Computed values

At the HSE06 level, monoclinic NaTlBeF4 in P21/m shows a calculated band gap of 5.91 eV.
According to GW (G₀W₀@PBE), monoclinic Sc2AlN3 in C2/m (lattice parameters set to Sc2GaN3 values) has a calculated band gap of 1.37 eV.
At the r²SCAN+rVV10 level, monoclinic BaSeS2 in C2/c shows a calculated band gap of 0.89 eV.
According to HISS, K2CaCdBiSb in I212121 has a calculated band gap of 1.14 eV.
At the HSE06 level, cubic Bi3ReO8 in I213 shows a calculated band gap of 3.86 eV.
At the vdW-DF-C09 level, tetragonal TiNb4C4 in I4/m (under uniaxial strain of -2% in the [110] direction) shows a calculated band gap of 0.00 eV.
At the WC level, CsBiCl6 in R-3m shows a calculated band gap of 0.77 eV.
According to r²SCAN, rhombohedral DyZr3N2 in R-3m (remark: 4f levels left out) has a calculated band gap of 0.00 eV.
At the r²SCAN level, cubic BaSrHf2O6 in Fm-3m shows a calculated band gap of 4.28 eV.
According to HSE06, tetragonal Cu2BeSiTe4 in I-42m has a calculated band gap of 0.82 eV.
According to HSE06, monoclinic LaAg5Se4 in C2/m (under biaxial strain of +0.8% in the (100) plane) has a calculated band gap of 0.62 eV.
At the HSE06 level, monoclinic Sn2Ge2STe2Se in Pm shows a calculated band gap of 0.77 eV.
According to HSE06, triclinic K3SbO in P1 has a calculated band gap of 1.59 eV.
According to PBEsol+DMFT, trigonal Cs2NiTeO6 in P-3m1 (at p = 4 GPa) has a calculated band gap of 1.93 eV.
At the r²SCANh level, monoclinic Cu11O12 in C2/m shows a calculated band gap of 0.34 eV.
At the HSE06 level, triclinic Cd5Mn2Fe8Ga6S28 in P1 shows a calculated band gap of 2.18 eV.
According to HSE06, hexagonal CeYH2Cl4 in P-6m2 has a calculated band gap of 4.14 eV.
According to PBEsol, orthorhombic Mg3DyY2ZnSi2 in Amm2 has a calculated band gap of 0.00 eV.
According to PBEsol, orthorhombic SrHN in Cmcm has a calculated band gap of 1.18 eV.
At the HSE06+D3 level, orthorhombic As2S3 in Pnma shows a calculated band gap of 1.78 eV. In experiments on As2S3 (monoclinic alpha (orpiment), P21/c), the band gap is 2.7 eV (optical absorption).
According to HSE06, rhombohedral CaCu4Sb2 in R-3m has a calculated band gap of 0.00 eV.
According to r²SCAN+rVV10, triclinic CsH2S3 in P1 has a calculated band gap of 2.40 eV.
At the HSE06 level, tetragonal Fr4O5Te in I4 shows a calculated band gap of 3.11 eV.
At the PBEsol level, orthorhombic AlMoN2 in Pmma shows a calculated band gap of 0.00 eV.